{"compound": "Al5Co2", "space_group": "P6_3/mmc, no. 194", "method": "r2SCAN meta-GGA", "mean linear thermal expansion at 300 K [ppm/K]": 9.5, "mean linear thermal expansion from 300 to 1000 K [ppm/K]": 10.6, "fully quasi harmonic thermal expansion at 300 K [ppm/K]": 9.9, "mean Gruneisen parameter at 300 K": 1.45, "thermal pressure at 300 K [MPa/K]": 3.9, "zero point swelling [% of volume]": 0.63}
{"compound": "alpha-Ga4GeO8", "space_group": "C2/m, no. 12", "method": "r2SCAN meta-GGA", "mean linear thermal expansion at 300 K [ppm/K]": 4.6, "mean linear thermal expansion from 300 to 1000 K [ppm/K]": 6.1, "fully quasi harmonic thermal expansion at 300 K [ppm/K]": 4.6, "mean Gruneisen parameter at 300 K": 0.82, "thermal pressure at 300 K [MPa/K]": 2.2, "zero point swelling [% of volume]": 0.70}
{"compound": "Ba2CuF6", "space_group": "Cmce, no. 64", "experiment": "volume = 15.09 Å³/atom (diffraction)", "method": "r2SCAN meta-GGA", "mean linear thermal expansion at 300 K [ppm/K]": 26.0, "mean Gruneisen parameter at 300 K": 1.84, "thermal pressure at 300 K [MPa/K]": 4.5, "zero point swelling [% of volume]": 0.85, "volume at 300 K [Å³/atom]": 15.54, "density at 300 K [g/cm³]": 5.37}
{"compound": "Bi12NbO20", "space_group": "I23, no. 197", "method": "r2SCAN meta-GGA", "mean linear thermal expansion at 300 K [ppm/K]": 14.4, "mean linear thermal expansion from 300 to 1000 K [ppm/K]": 15.3, "fully quasi harmonic thermal expansion at 300 K [ppm/K]": 15.7, "electrons part of thermal expansion [ppm/K]": 0.1, "mean Gruneisen parameter at 300 K": 1.07, "thermal pressure at 300 K [MPa/K]": 2.3}
{"compound": "inverse perovskite InNTi3", "method": "r2SCAN meta-GGA", "mean linear thermal expansion at 300 K [ppm/K]": 5.3, "mean linear thermal expansion from 300 to 1000 K [ppm/K]": 5.8, "fully quasi harmonic thermal expansion at 300 K [ppm/K]": 5.4, "electrons part of thermal expansion [ppm/K]": -0.3, "mean Gruneisen parameter at 300 K": 0.94, "thermal pressure at 300 K [MPa/K]": 2.3}
{"compound": "Au3In3Sr", "space_group": "Pmmn, no. 59", "method": "r2SCAN meta-GGA", "mean linear thermal expansion at 300 K [ppm/K]": 18.2, "fully quasi harmonic thermal expansion at 300 K [ppm/K]": 21.0, "mean Gruneisen parameter at 300 K": 2.22, "thermal pressure at 300 K [MPa/K]": 3.9, "zero point swelling [% of volume]": 0.37, "volume at 300 K [Å³/atom]": 23.86}
{"compound": "L12 Fe3Ga", "method": "r2SCAN meta-GGA", "mean linear thermal expansion at 300 K [ppm/K]": 12.6, "mean linear thermal expansion from 300 to 1000 K [ppm/K]": 13.8, "fully quasi harmonic thermal expansion at 300 K [ppm/K]": 13.6, "electrons part of thermal expansion [ppm/K]": 0.4, "mean Gruneisen parameter at 300 K": 1.93, "thermal pressure at 300 K [MPa/K]": 6.1}
{"compound": "indium antimonide-I", "experiment": "linear thermal expansion coefficient = 5.37 10⁻⁶/K (295 K), Grüneisen parameter = 0.56 (high-temperature value, thermal expansion)", "method": "r2SCAN+rVV10", "mean linear thermal expansion at 300 K [ppm/K]": 5.0, "mean linear thermal expansion from 300 to 1000 K [ppm/K]": 5.3, "fully quasi harmonic thermal expansion at 300 K [ppm/K]": 5.2, "mean Gruneisen parameter at 300 K": 0.59, "thermal pressure at 300 K [MPa/K]": 0.68, "zero point swelling [% of volume]": 0.25}